First-principles data

Q: What does r2SCAN+U give for triclinic rubidium neptunium ruthenium oxide (Rb2Np3RuO12) (P-1, #2)?
A: The theoretical electronic band gap is 0.43 eV.

Q: What does G0W0 with spin-orbit coupling give for rhombohedral BiScB2O6 (R-3, #148)?
A: The theoretical electronic band gap is 5.21 eV.

Q: What does HSE06 hybrid DFT give for cubic francium potassium scandium bromide (Fr2KScBr6) (Fm-3m, #225)?
A: The theoretical electronic band gap is 4.69 eV.

Q: What does HSE06 hybrid DFT give for orthorhombic silver aluminum chloride (AgAlCl4) (Cmmm, #65)?
A: The theoretical electronic band gap is 3.48 eV.

Q: What does DFT (PBEsol) give for hexagonal niobium ruthenium silicide (NbRuSi) (P-62m, #189) (keeping the HfRuSi lattice)?
A: The theoretical electronic band gap is 0.00 eV.
Experiment gives unstrained NbRuSi (TiFeSi type, oI36, Ima2) a band gap of 0 eV (a metal, no gap).

Task: estimate the rMS-RPBEl result for trigonal cadmium tin zinc selenide (CdSnZnSe3) (P3m1, #156).
Answer: theoretical electronic band gap 0.00 eV

Q: What does HSE06 hybrid DFT give for rhombohedral sodium cerium tin sulfide (Na3Ce3SnS8) (R-3m, #166)?
A: The theoretical electronic band gap is 1.14 eV.

Q: What does rMS-RPBEl give for monoclinic K3RbN4F2 (Cm, #8) (under an applied pressure of 10 GPa)?
A: The theoretical electronic band gap is 0.00 eV.

Q: What does GW (G₀W₀@r2SCAN) give for ε-V4Ag2O11 (C2/m, #12)?
A: The theoretical electronic band gap is 1.76 eV.
Measurements on V4Ag2O11 (C2/m) find a band gap of 2.0 eV (nanostructure, diffuse reflectance).

Task: estimate the DFT (PBEsol) result for InBi (P4/nmm) (+2% uniaxial strain along [110], other dimensions held) (remark: doubtful: it relaxed to a cell whose proportions differ from the given one's by over 8%).
Answer: theoretical electronic band gap 0.00 eV

Q: What does PBEsol+D3(BJ) give for rhombohedral Zn4CdS2Te3(11-20) (R3m, #160) (6.2 Å thick film)?
A: The theoretical electronic band gap is 1.96 eV.

Task: estimate the HSE06 with spin-orbit coupling result for orthorhombic gallium tin sulfide (Ga2Sn2S5) (Pna21, #33) (using the r²SCAN-relaxed structure).
Answer: theoretical electronic band gap 2.26 eV
In experiments on Ga2Sn2S5 (orthorhombic), the band gap is 2.14 eV.

Q: What does HSE06 hybrid DFT give for tetragonal francium bismuth fluoride (FrBi4F13) (I-4, #82)?
A: The theoretical electronic band gap is 6.41 eV.

Task: estimate the r2SCAN+rVV10 result for rhombohedral silver rhodium bromide (Ag6RhBr12) (R-3, #148).
Answer: theoretical electronic band gap 0.00 eV

Q: What does PBEsol+SOC give for trigonal Ce2N2Se (P-3m1, #164)?
A: The theoretical electronic band gap is 0.86 eV.

Q: What does HSE06 hybrid DFT give for monoclinic RbPN2 (C2/c, #15)?
A: The theoretical electronic band gap is 4.64 eV.